Calculated properties

compound & symmetry & system & lab value & method & remark & result \\
\hline
tetragonal ZrTi$_5$Fe$_4$Cu$_2$ & I4/mmm, no. 139 & - & - & TM & - & density of states N(E) averaged over approximately E$_F$ ± 0.4 eV 0.773 states/eV per atom \\
orthorhombic Mg$_2$(SeO$_3$)F$_2$ & Pnma, no. 62 & - & - & r²SCAN & - & convex hull distance ΔE$_{hull}$ 0.0 meV/atom; cohesion energy 4.61 eV/atom; theoretical density 3.78 g/cc \\
orthorhombic TiCrSi$_2$ & Pnma, no. 62 & - & - & r²SCAN & - & theoretical density 4.88 g/cc; signed distance to the hull of all other phases (positive above) 62 meV/atom; cohesion energy 4.86 eV/atom; total DOS at the Fermi energy 0.48 per eV per atom \\
trigonal RePtS$_3$Se & P3m1, no. 156 & with the lattice vectors of TaPtS$_3$Se & - & r²SCAN+rVV10 & - & net magnetic moment μ 0.16 μB per atom \\
trigonal Y$_3$Cu$_2$Au & P$\bar{3}$m1, no. 164 & - & - & r²SCAN & - & absorption cross section per unit volume of a small sphere in water from 400 to 700 nm 30 μm²/μm³; absorption cross section per unit volume of a small sphere in water from 700 to 1350 nm 6.3 μm²/μm³ \\
tetragonal NaMnP & P4/nmm, no. 129 & evaluated at temperature T = 300 K & - & r²SCAN & - & κ$_L$ 6.0 W/(m·K); isotopically pure κ$_{ph}$ 6.0 W/(m·K); polycrystalline lattice thermal conductivity (100 nm grain size) 4.2 W/(m·K); thermal diffusivity due to phonons 2.9 mm²/s; C$_V$ 2.04 MJ/(m³ K); heat-capacity-weighted anharmonic phonon linewidth as a percentage of frequency 1.8 \\
monoclinic Cu$_2$B$_2$Te$_3$S & C2, no. 5 & - & - & PBEsol & - & electron band mass 0.39 m_0 \\
Cs2K4Fe2O5 & C2/m & - & - & r²SCAN+U & - & elastic tensor component C$_{46}$ 8.9 GPa \\
Mn(SO2)2(AsF6)2 & Fdd2 & - & - & r²SCAN+U & - & average atomic basin volume of manganese from Bader analysis 10.3 Å³; average atomic basin volume of arsenic from Bader analysis 5.1 Å³; average atomic basin volume of sulfur from Bader analysis 14.8 Å³; average atomic basin volume of oxygen from Bader analysis 18.0 Å³; average atomic basin volume of fluorine from Bader analysis 15.2 Å³ \\
monoclinic Ca$_5$Si$_2$O$_8$(CO$_3$) & P2$_1$/c, no. 14 & Ca interstitial, growth conditions giving the lowest defect formation energy & - & r²SCAN with HSE06 band edges & further charges may be stable & formation energy (charge +2, Fermi level at VBM) -4.73 eV; formation energy (charge 0, Fermi level at VBM) 3.33 eV \\
Ge4Se3S & P-1 & - & GeS0.25Se0.75 (alloy, Pnma): band gap 1.27 eV (nanostructure, diffuse reflectance) & HSE06 & - & calculated lowest direct bandgap 1.45 eV; calculated energy gap including spin-orbit interaction 1.44 eV \\
orthorhombic Ru$_3$B & Cmcm, no. 63 & 99Ru Mössbauer parameters & - & r²SCAN & - & average Mössbauer isomer shift (IS) referenced to ruthenium metal -0.16 mm/s \\
orthorhombic Ta$_2$TiMo$_9$ & Immm, no. 71 & with the lattice vectors of Hf$_2$TiMo$_9$ & - & r²SCAN+SOC & - & calculated band gap E$_g$ 0.00 eV \\
monoclinic Tl$_2$Y$_2$ZrSe$_6$ & C2/m, no. 12 & - & - & r²SCAN+rVV10 & - & average QTAIM charge of Tl 0.61 e; average QTAIM charge of Y 1.94 e; average QTAIM charge of Zr 2.07 e; average QTAIM charge of Se -1.20 e \\
tetragonal Ag$_2$SbAlTe$_4$ & I$\bar{4}$, no. 82 & - & - & LDA & - & volume 32.0 Å^3/atom \\
monoclinic YSb$_2$ & C2/m, no. 12 & - & - & r²SCAN+rVV10 & - & imaginary part of the dielectric constant due to interband transitions at 3 eV 16; imaginary part of the dielectric constant due to interband transitions at 5 eV 9.5 \\
CuIn3Sb2Te2 & P-4m2 & holes & - & r²SCAN+SOC & The undoped crystal's own electrons and holes change the coefficient by 10 μV/K or more up to 10¹⁹ per cm³ at 300 K, up to 10¹⁹ at 600 K and up to 10²⁰ at 900 K, and the second set's often at heavier doping and lower temperature too. Those values, of which some even have their sign reversed, hang on the gap, and on giving electrons and holes the same relaxation time. r2SCAN usually makes a gap too narrow & thermopower at 900 K for a doping level of 1e+18 cm⁻³ -101 uV/K; thermopower at 900 K for a doping level of 1e+19 cm⁻³ -18 uV/K; thermopower at 900 K for a doping level of 1e+20 cm⁻³ 183 uV/K; thermopower at 900 K for a doping level of 1e+21 cm⁻³ 78 uV/K \\
rhombohedral Cs$_2$Mg$_3$AcF$_{12}$ & R$\bar{3}$m, no. 166 & - & - & r²SCAN & - & net spin magnetic moment including spin–orbit interaction 1.00 μB per formula unit \\
CsTa(PO4)2 & C2/m & (0 0 1) slab, top layer half a layer of Cs, then O & - & r²SCAN & - & isotropic part of the surface stress tensor (positive for tension) -0.3 N/m \\
zinc-blende CdS & - & W interstitial defect & - & DD-RSH-CAM & further charges may be stable & full width at half maximum of the emission band at room temperature for electron capture at charge +4 0.35 eV \\
monoclinic MnB$_4$ & P2$_1$/c, no. 14 & - & - & rVV10 & - & C$_{33}$ 525 GPa; C$_{44}$ 233 GPa; C$_{66}$ 228 GPa \\
orthorhombic La$_6$Tl$_3$In & Pmm2, no. 25 & - & - & PET-MAD-S 1.6 (machine-learned potential) & - & volume 32.0 Å^3/atom \\
monoclinic Na$_3$Cr$_2$PuS$_6$ & C2/m, no. 12 & - & - & r²SCAN & - & opposite-spin valence band edge below the VBM 1.56 eV; spin splitting between the conduction band edges 0.67 eV \\
cubic Sr$_2$MgIn & Fm$\bar{3}$m, no. 225 & - & - & r²SCAN & - & DOS(E$_F$) 0.65 per eV per atom \\